Simulation summary

Al2OsTc (space group P4/nmm) | DFT (PBEsol) | bulk resistivity at room temperature: 28 μΩ·cm
AuRhZn2 (space group P4/mmm) | DFT (PBEsol) | bulk resistivity at room temperature: 9 μΩ·cm
fcc calcium (space group Fm-3m), sheared by +3% between the [001] and [110] axes | r2SCAN meta-GGA | bulk resistivity at room temperature: 6 μΩ·cm; vs lab value: unstrained Ca (FCC, Fm-3m): resistivity 3.4 μΩ cm (298 K)
GeMoSiW (space group Pmm2) | DFT (PBEsol) | bulk resistivity at room temperature: 18 μΩ·cm
AlNi (space group R-3m) | DFT (PBEsol) | bulk resistivity at room temperature: 5 μΩ·cm; vs lab value: AlNi (Pm-3m): resistivity 9.8 μΩ cm (295 K)
Lu2NiIr (space group Fm-3m) | r2SCAN meta-GGA | bulk resistivity at room temperature: 6 μΩ·cm
LaSe2Sr (space group P4/nmm) | DFT (PBEsol) | bulk resistivity at room temperature: 41 μΩ·cm
AsSiTa (space group P4/nmm) | DFT (PBEsol) | bulk resistivity at room temperature: 38 μΩ·cm; vs lab value: AsSiTa (P4/nmm): resistivity 398 μΩ cm (nanostructure, 725 nm, 300 K, four-terminal resistance)